Q: What does HSE give for trigonal Ba2LaAs2Br (P-3m1)?
A: The calculated E_gap is 1.13 eV.

Q: What does GAM give for a (010) slab of monoclinic InGa3AlSb5 (Cm) (d_slab = 6.6 Å)?
A: The calculated E_gap is 0.30 eV.

Q: What does HSE give for C16H16Cl2N4 (P-1)?
A: The calculated E_gap is 3.68 eV.

Task: estimate the HSE result for tetragonal CsAgI2 (I4/mcm).
Answer: calculated E_gap 3.76 eV

Q: What does HSE give for rhombohedral GaAlO3 (R3c)?
A: The calculated E_gap is 5.89 eV.
When GaAlO3 (alloy, R-3c) is measured, the band gap is 6.45 eV (film, XPS energy-loss onset).

Task: estimate the HSE03 result for hexagonal Ti2TaC (P63/mmc) (at 10 gigapascals).
Answer: calculated E_gap 0.00 eV

Task: estimate the r2SCAN+rVV10 result for rhombohedral In2Al3As3P2 (R3m) (at 4.5 gigapascals).
Answer: calculated E_gap 1.66 eV

Task: estimate the HSE06+D3(BJ) result for monoclinic Se2I (C2/m).
Answer: calculated E_gap 0.95 eV

Task: estimate the r²SCAN result for rhombohedral Pt2Cu2Zn (R-3m).
Answer: calculated E_gap 0.00 eV

Task: estimate the HSE result for monoclinic FrHBrCl (Pm).
Answer: calculated E_gap 5.50 eV

Q: What does HSE12 give for tetragonal CoPtPd2 (I-4m2) (same cell size and shape as CoPtNi2)?
A: The calculated E_gap is 0.00 eV.

Task: estimate the HSE result for Zn3O(SO4)2 (P21/m).
Answer: calculated E_gap 5.63 eV

Task: estimate the HSE result for Gd2AsO5 (P4/n).
Answer: calculated E_gap 4.17 eV

Task: estimate the HISS result for rhombohedral BaIr2Ru (R3m) (same cell size and shape as BaIr2Ni).
Answer: calculated E_gap 0.00 eV

Q: What does r²SCAN give for orthorhombic SrPbTi2O6 (Amm2)?
A: The calculated E_gap is 2.13 eV.
Measurements on Pb0.5Sr0.5TiO3 (alloy) find an optical gap of 3.55 eV (film).

Q: What does HSE give for monoclinic RbCdMnBr5 (C2/c)?
A: The calculated E_gap is 3.79 eV.